First-principles data

Task: estimate the r²SCAN+rVV10 shifted to the HSE06 gap result for tetragonal magnesium selenide (MgSe) (space group No. 136).
Answer: refractive index at 589 nm (E ⊥ c) 2.13 and real part of the refractive index for E ∥ c at 589 nm 2.12
Experimentally, MgSe (rock salt, Fm-3m) has a refractive index of 2.44 (at 589 nm).

Q: What does DFT-r2SCAN give for tetragonal Os5V4Mg (space group No. 123)?
A: The spin polarization of the current (negative for minority spin) is 6 %, the smallest principal plasma frequency is 0.77 eV, the plasma frequency maximized over polarization directions is 4.62 eV, the resistivity × mean free path (ρλ) is 13.5 10⁻¹⁶ Ω m², the resistivity–mean free path product along the most favorable axis is 9.2 10⁻¹⁶ Ω m² and the ρλ along the worst axis is 225.6 10⁻¹⁶ Ω m².

Task: estimate the r²SCAN with HSE06's shift result for non-crystalline Sb–Te (11 at.% Sb and 89 at.% Te).
Answer: real part of the refractive index at 1550 nm 5.148

Task: estimate the DFT-HSE06 result for the V_Ba defect in monoclinic Y2Ba2O5 (space group No. 12).
Answer: (0/2−) charge transition level above the VBM 1.00 eV and (0/2−) charge transition level below the CBM 3.35 eV

Task: estimate the r²SCAN+U+rVV10 result for monoclinic cesium tetrachloromanganate(II) (Cs2MnCl4) (space group No. 11).
Answer: paramagnetic Curie–Weiss temperature -1.6 K
In the lab, Cs2MnCl4 (β (high-temperature, Cs2CoCl4 type), Pnma) shows a Curie-Weiss temperature of -25 K (uncertainty 30 K, from high-temperature susceptibility).

Q: What does DFT-r2SCAN give for ScZrCr4 (space group I-4m2)?
A: The 3d-projected electron count per Sc site in the occupied bands is 1.8, the scandium 3d band centre (filled states only, Fermi level at zero) is -1.40 eV, the 4d-projected electron count per Zr site in the occupied bands is 3.1, the zirconium 4d band centre (filled states only, Fermi level at zero) is -1.58 eV, the 3d-projected electron count per Cr site in the occupied bands is 5.0 and the chromium 3d band centre (filled states only, Fermi level at zero) is -1.91 eV.

Task: estimate the DFT-r2SCAN result for the (001) surface of SbO(SO4) (space group P-1) (ending in half a plane of Sb over O).
Answer: calculated electronic band gap of the surface 1.50 eV

Q: What does HSE06 + spin-orbit coupling give for holes in Li2CrO4 (space group R-3) (remark: The holes are so heavy that they may hop rather than move in bands, which the calculation assumes)?
A: The maximum power factor divided by relaxation time at 300 K is 5.1 ×10¹⁰ W/(m K² s), the maximum power factor divided by relaxation time at 600 K is 5.1 ×10¹⁰ W/(m K² s) and the maximum power factor divided by relaxation time at 900 K is 4.3 ×10¹⁰ W/(m K² s).

Task: estimate the DFT-r2SCAN result for B2 FeRh (space group Pm-3m).
Answer: bulk modulus B0 215 GPa

Task: estimate the HSE06+BSE result for tetragonal lanthanum arsenate (LaAsO4) (space group No. 141) (ε_biax = -3% in the (001) plane, all other strains zero) (remark: doubtful).
Answer: EB of the lowest-lying direct exciton 0.839 eV and BSE refractive index at 589 nm 1.913

Q: What does r²SCAN+rVV10 give for AuBr(001) deposited on SnO2(110)?
A: The work of separation (WoS) is 0.271 J/m², the shortest distance across the interface is 2.93 Å and the interface dipole (ID) is -0.459 eV.

Q: What does DFT-r2SCAN give for tetragonal BeZn3O4 (space group No. 121)?
A: The ΔE_hull is 39 meV atom⁻¹, the atomisation energy per atom is 4.38 eV/atom and the crystallographic density Dx is 5.42 g/cm3.

Task: estimate the DFT-r2SCAN result for C14 Zn2Mg.
Answer: volume 16 Å³/atom
As measured, it has a volume of 16.23 Å³/atom (diffraction).

Task: estimate the Stillinger-Weber (force field) result for rhombohedral ZnCd4Se2Te3 (space group No. 160).
Answer: softest optical mode frequency at q = 0 (negative if unstable) 33.08 cm⁻¹

Q: What does DFT-r2SCAN give for triclinic Cu2Li2O3 (space group No. 2)?
A: The calculated band gap Eg is 0.8 eV.

Q: What does DFT-r2SCAN give for the (11-20) surface of LiLuTe2 (space group R-3m) (18.9 Å film)?
A: The surface energy is 0.6 J/m².

Task: estimate the r²SCAN+U result for La3PuO7 (space group Cmcm).
Answer: 5d-projected electron count per La site in the occupied bands 1.1, centroid of the occupied La 5d PDOS (E_VBM = 0) -2.42 eV, 4f-projected electron count per La site in the occupied bands 0.2, centroid of the occupied La 4f PDOS (E_VBM = 0) -1.40 eV, 6d-projected electron count per Pu site in the occupied bands 1.5 and centroid of the occupied Pu 6d PDOS (E_VBM = 0) -3.33 eV

Q: What does r²SCAN+U give for the (101) surface of FeVMoO7 (space group P-1) (ending in O (out of FeO2) over Mo, 2 O, O, FeO (out of FeO2) and 2 O, from the bulk band edges)?
A: The VBM depth below vacuum is 8.8 eV.

Task: estimate the Meep, on r²SCAN+rVV10 result for rhombohedral As3Te2 (space group No. 166).
Answer: extinction ratio of the wire grid at 248 nm 22.6 dB and TM transmittance of the wire-grid polarizer at 248 nm 55 %

Task: estimate the r²SCAN+rVV10 with HSE06 band edges result for the Hf3Si2(100)/Ga2AsP(001) [zincblende (100)] contact (remark: this method failed a lab check: a barrier's change between two metals on one substrate).
Answer: n-type SBH 1.07 eV and p-type SBH 0.69 eV

Task: estimate the HSE12 result for the (111) surface of L12 ZrPt3 (space group Pm-3m) (6.9 Å film).
Answer: calculated band gap Eg 0.0 eV

Q: What does r²SCAN+rVV10 give for triclinic GeV3OS4 (space group No. 2)?
A: The max. atomic moment is 1.82 μ_B and the energy of the lowest non-ferromagnetic order relative to the ferromagnetic state is -66 meV per magnetic atom.

Q: What does DFT-r2SCAN give for hexagonal Pd4SrBaGe2 (space group No. 187)?
A: The real part ε1 of the complex permittivity for 633 nm light is -3.3 and the imaginary part of the dielectric function at 633 nm is 8.4.

Task: estimate the DFT-HSE06 result for rhombohedral Cr3Mg2LuS8 (space group No. 166).
Answer: calculated minimum vertical gap between the valence and conduction bands 2.78 eV